Mg2NiCr3S8 [R-3m], at 600 K by r2SCAN meta-GGA (remark: metallic, and in good metals electrons carry most of the heat; the lattice part leaves out scattering by electrons, so may be too high) -> lattice heat conductivity 3.0 W/mK, lattice thermal conductivity κ$_{pure}$ of isotopically pure material 3.0 W/mK, lattice thermal conductivity at a grain size of 100 nm 2.3 W/mK, lattice thermal diffusivity (D$_{lat}$) 1.4 mm²/s, ρc_v 2.17 MJ/(m³ K), anharmonic phonon line width in % of frequency (heat-capacity-weighted average) 3.4
orthorhombic In$_2$PbS$_4$ [Pnma], for T = 300 K by r2SCAN meta-GGA -> lattice thermal conductivity (κ$_l$) along [100] 0.59 W/mK, lattice thermal conductivity along [010] 1.1 W/mK, lattice thermal conductivity along the c axis 0.64 W/mK
alpha-Gd$_2$S$_3$, for T = 600 K by r2SCAN meta-GGA -> lattice thermal conductivity (κ$_l$) along [100] 1.1 W/mK, lattice thermal conductivity along [010] 1.9 W/mK, lattice thermal conductivity along the c axis 0.97 W/mK
fergusonite NbDyO$_4$, for T = 600 K by r2SCAN meta-GGA -> lattice heat conductivity 2.7 W/mK, lattice thermal conductivity κ$_{pure}$ of isotopically pure material 2.7 W/mK, lattice thermal conductivity at a grain size of 100 nm 2.4 W/mK, lattice thermal diffusivity (D$_{lat}$) 0.88 mm²/s, ρc_v 3.12 MJ/(m³ K), anharmonic phonon line width in % of frequency (heat-capacity-weighted average) 5.1
cubic Zn$_2$Ge$_3$O$_8$ [P4$_3$32], for T = 300 K by r2SCAN meta-GGA -> lattice heat conductivity 11 W/mK, lattice thermal conductivity κ$_{pure}$ of isotopically pure material 11 W/mK, lattice thermal conductivity at a grain size of 100 nm 4.4 W/mK, lattice thermal diffusivity (D$_{lat}$) 3.9 mm²/s, ρc_v 2.79 MJ/(m³ K), anharmonic phonon line width in % of frequency (heat-capacity-weighted average) 1.4
monoclinic Sr$_2$CuP$_2$O$_8$ [C2/m], for T = 600 K by r2SCAN meta-GGA -> lattice thermal conductivity (κ$_l$) along [100] 1.7 W/mK, lattice thermal conductivity along [010] 2.0 W/mK, lattice thermal conductivity along the c axis 1.4 W/mK
trigonal ordered MgTe$_{0.5}$Se$_{0.5}$ [P3m1], for T = 300 K by r²SCAN+rVV10 -> lattice thermal conductivity (κ$_l$) along [100] 12 W/mK, lattice thermal conductivity along [010] 12 W/mK, lattice thermal conductivity along the c axis 10 W/mK
triclinic MoGdO$_4$Br [P$\bar{1}$], for T = 300 K by r2SCAN meta-GGA -> lattice heat conductivity 1.0 W/mK, lattice thermal conductivity κ$_{pure}$ of isotopically pure material 1.0 W/mK, lattice thermal conductivity at a grain size of 100 nm 0.92 W/mK, lattice thermal diffusivity (D$_{lat}$) 0.57 mm²/s, ρc_v 1.83 MJ/(m³ K), anharmonic phonon line width in % of frequency (heat-capacity-weighted average) 4.3
liberite (BeLi$_2$SiO$_4$), for T = 600 K by r2SCAN meta-GGA -> lattice heat conductivity 12 W/mK, lattice thermal conductivity κ$_{pure}$ of isotopically pure material 12 W/mK, lattice thermal conductivity at a grain size of 100 nm 8.5 W/mK, lattice thermal diffusivity (D$_{lat}$) 2.8 mm²/s, ρc_v 4.06 MJ/(m³ K), anharmonic phonon line width in % of frequency (heat-capacity-weighted average) 2.0
SrSb2O4 [C2/m], at 300 K by r²SCAN+rVV10 -> lattice heat conductivity 4.0 W/mK, lattice thermal conductivity κ$_{pure}$ of isotopically pure material 4.0 W/mK, lattice thermal conductivity at a grain size of 100 nm 3.1 W/mK, lattice thermal diffusivity (D$_{lat}$) 2.1 mm²/s, ρc_v 1.89 MJ/(m³ K), anharmonic phonon line width in % of frequency (heat-capacity-weighted average) 3.2
Cu3V2O8 [P21/c], at 600 K by r2SCAN meta-GGA -> lattice thermal conductivity (κ$_l$) along [100] 3.6 W/mK, lattice thermal conductivity along [010] 3.9 W/mK, lattice thermal conductivity along the c axis 2.2 W/mK
GaP [P42/mnm], at 300 K by r2SCAN meta-GGA -> lattice thermal conductivity (κ$_l$) along [100] 47 W/mK, lattice thermal conductivity along [010] 47 W/mK, lattice thermal conductivity along the c axis 67 W/mK; vs measured: GaP (F-43m): thermal conductivity = 110 W/(m K) (298 K, undoped); GaP (cubic, F-43m): thermal conductivity = 0.77 W/(cm K) (300 K)
ZnGaAlTe4 [I-4], at 300 K by r²SCAN+rVV10 -> lattice thermal conductivity (κ$_l$) along [100] 6.0 W/mK, lattice thermal conductivity along [010] 6.0 W/mK, lattice thermal conductivity along the c axis 6.5 W/mK
tetragonal GaIr$_2$Nb$_2$Sb [I$\bar{4}$2d], for T = 600 K by r2SCAN meta-GGA -> lattice thermal conductivity (κ$_l$) along [100] 9.3 W/mK, lattice thermal conductivity along [010] 9.3 W/mK, lattice thermal conductivity along the c axis 8.5 W/mK
orthorhombic MnGdGe$_2$O$_7$ [Cmme], for T = 600 K by r²SCAN+U -> lattice heat conductivity 3.6 W/mK, lattice thermal conductivity κ$_{pure}$ of isotopically pure material 3.6 W/mK, lattice thermal conductivity at a grain size of 100 nm 2.8 W/mK, lattice thermal diffusivity (D$_{lat}$) 1.1 mm²/s, ρc_v 3.29 MJ/(m³ K), anharmonic phonon line width in % of frequency (heat-capacity-weighted average) 3.0
trigonal Bi$_2$Mg$_2$Eu [P$\bar{3}$m1], for T = 300 K by r²SCAN+rVV10 -> lattice heat conductivity 6.2 W/mK, lattice thermal conductivity κ$_{pure}$ of isotopically pure material 6.3 W/mK, lattice thermal conductivity at a grain size of 100 nm 4.2 W/mK, lattice thermal diffusivity (D$_{lat}$) 4.8 mm²/s, ρc_v 1.29 MJ/(m³ K), anharmonic phonon line width in % of frequency (heat-capacity-weighted average) 0.73; vs measured: thermal conductivity = 3.9 W/(m K) (polycrystal, 305 K, less the electrons' part)
orthorhombic InZnON [Pmc2$_1$], for T = 600 K by r2SCAN meta-GGA -> lattice thermal conductivity (κ$_l$) along [100] 7.7 W/mK, lattice thermal conductivity along [010] 6.3 W/mK, lattice thermal conductivity along the c axis 8.1 W/mK
rhombohedral RhScF$_6$ [R$\bar{3}$], for T = 600 K by r2SCAN meta-GGA -> lattice heat conductivity 4.1 W/mK, lattice thermal conductivity κ$_{pure}$ of isotopically pure material 4.1 W/mK, lattice thermal conductivity at a grain size of 100 nm 3.6 W/mK, lattice thermal diffusivity (D$_{lat}$) 1.4 mm²/s, ρc_v 2.96 MJ/(m³ K), anharmonic phonon line width in % of frequency (heat-capacity-weighted average) 5.1
orthorhombic ordered Sn$_{0.5}$Ge$_{0.5}$O$_2$ [Cmmm], for T = 300 K by r2SCAN meta-GGA -> lattice thermal conductivity (κ$_l$) along [100] 35 W/mK, lattice thermal conductivity along [010] 27 W/mK, lattice thermal conductivity along the c axis 39 W/mK
orthorhombic CrFeMgO$_4$ [Imma], for T = 600 K by r²SCAN+U -> lattice thermal conductivity (κ$_l$) along [100] 13 W/mK, lattice thermal conductivity along [010] 15 W/mK, lattice thermal conductivity along the c axis 13 W/mK
tetragonal Hf$_3$Ge [P4$_2$/n], for T = 300 K by r2SCAN meta-GGA (remark: metallic, and in good metals electrons carry most of the heat; the lattice part leaves out scattering by electrons, so may be too high) -> lattice thermal conductivity (κ$_l$) along [100] 2.1 W/mK, lattice thermal conductivity along [010] 2.1 W/mK, lattice thermal conductivity along the c axis 3.0 W/mK
spinel Sc$_2$MgSe$_4$, for T = 600 K by r2SCAN meta-GGA -> lattice heat conductivity 3.3 W/mK, lattice thermal conductivity κ$_{pure}$ of isotopically pure material 3.4 W/mK, lattice thermal conductivity at a grain size of 100 nm 2.2 W/mK, lattice thermal diffusivity (D$_{lat}$) 2.1 mm²/s, ρc_v 1.63 MJ/(m³ K), anharmonic phonon line width in % of frequency (heat-capacity-weighted average) 3.1
orthorhombic Al$_2$Rb$_2$Si$_3$O$_{10}$ [Fdd2], for T = 300 K by r2SCAN meta-GGA -> lattice heat conductivity 1.2 W/mK, lattice thermal conductivity κ$_{pure}$ of isotopically pure material 1.2 W/mK, lattice thermal conductivity at a grain size of 100 nm 1.1 W/mK, lattice thermal diffusivity (D$_{lat}$) 0.66 mm²/s, ρc_v 1.78 MJ/(m³ K), anharmonic phonon line width in % of frequency (heat-capacity-weighted average) 4.5
cubic CrAsSe [P2$_1$3], for T = 600 K by r2SCAN meta-GGA -> lattice heat conductivity 9.3 W/mK, lattice thermal conductivity κ$_{pure}$ of isotopically pure material 9.5 W/mK, lattice thermal conductivity at a grain size of 100 nm 5.8 W/mK, lattice thermal diffusivity (D$_{lat}$) 4.4 mm²/s, ρc_v 2.12 MJ/(m³ K), anharmonic phonon line width in % of frequency (heat-capacity-weighted average) 0.90
orthorhombic NbFeSr$_4$O$_8$ [Cmmm], for T = 300 K by r²SCAN+U -> lattice heat conductivity 2.2 W/mK, lattice thermal conductivity κ$_{pure}$ of isotopically pure material 2.2 W/mK, lattice thermal conductivity at a grain size of 100 nm 2.0 W/mK, lattice thermal diffusivity (D$_{lat}$) 0.91 mm²/s, ρc_v 2.44 MJ/(m³ K), anharmonic phonon line width in % of frequency (heat-capacity-weighted average) 7.1
Sr6ScCr(BO3)6 [R-3], at 600 K by r²SCAN+U -> lattice heat conductivity 1.6 W/mK, lattice thermal conductivity κ$_{pure}$ of isotopically pure material 1.6 W/mK, lattice thermal conductivity at a grain size of 100 nm 1.4 W/mK, lattice thermal diffusivity (D$_{lat}$) 0.53 mm²/s, ρc_v 3.00 MJ/(m³ K), anharmonic phonon line width in % of frequency (heat-capacity-weighted average) 4.3
Ba2TaAs3 [Cmcm], at 600 K by r²SCAN+rVV10 (remark: metallic, and in good metals electrons carry most of the heat; the lattice part leaves out scattering by electrons, so may be too high) -> lattice heat conductivity 1.2 W/mK, lattice thermal conductivity κ$_{pure}$ of isotopically pure material 1.2 W/mK, lattice thermal conductivity at a grain size of 100 nm 1.1 W/mK, lattice thermal diffusivity (D$_{lat}$) 0.85 mm²/s, ρc_v 1.45 MJ/(m³ K), anharmonic phonon line width in % of frequency (heat-capacity-weighted average) 2.8
tetragonal AuBa$_2$Te$_2$F$_2$ [P$\bar{4}$m2], for T = 300 K by r²SCAN+rVV10 (remark: metallic, and in good metals electrons carry most of the heat; the lattice part leaves out scattering by electrons, so may be too high) -> lattice thermal conductivity (κ$_l$) along [100] 1.6 W/mK, lattice thermal conductivity along [010] 1.6 W/mK, lattice thermal conductivity along the c axis 1.0 W/mK
tetragonal ordered Mg$_{0.5}$Zn$_{0.5}$S [I$\bar{4}$2d], for T = 600 K by r2SCAN meta-GGA -> lattice thermal conductivity (κ$_l$) along [100] 6.5 W/mK, lattice thermal conductivity along [010] 6.5 W/mK, lattice thermal conductivity along the c axis 6.9 W/mK
rhombohedral GeP$_2$S$_6$ [R3], for T = 300 K by r²SCAN+rVV10 -> lattice heat conductivity 6.3 W/mK, lattice thermal conductivity κ$_{pure}$ of isotopically pure material 6.3 W/mK, lattice thermal conductivity at a grain size of 100 nm 3.5 W/mK, lattice thermal diffusivity (D$_{lat}$) 3.8 mm²/s, ρc_v 1.65 MJ/(m³ K), anharmonic phonon line width in % of frequency (heat-capacity-weighted average) 1.6
orthorhombic AuNiCuO$_4$ [Imma], for T = 600 K by r²SCAN+U (remark: metallic, and in good metals electrons carry most of the heat; the lattice part leaves out scattering by electrons, so may be too high) -> lattice heat conductivity 3.7 W/mK, lattice thermal conductivity κ$_{pure}$ of isotopically pure material 3.7 W/mK, lattice thermal conductivity at a grain size of 100 nm 2.8 W/mK, lattice thermal diffusivity (D$_{lat}$) 1.0 mm²/s, ρc_v 3.52 MJ/(m³ K), anharmonic phonon line width in % of frequency (heat-capacity-weighted average) 7.0
monoclinic NbSe$_2$Br$_2$ [C2/m], for T = 600 K by r²SCAN+rVV10 -> lattice thermal conductivity (κ$_l$) along [100] 1.9 W/mK, lattice thermal conductivity along [010] 2.9 W/mK, lattice thermal conductivity along the c axis 0.62 W/mK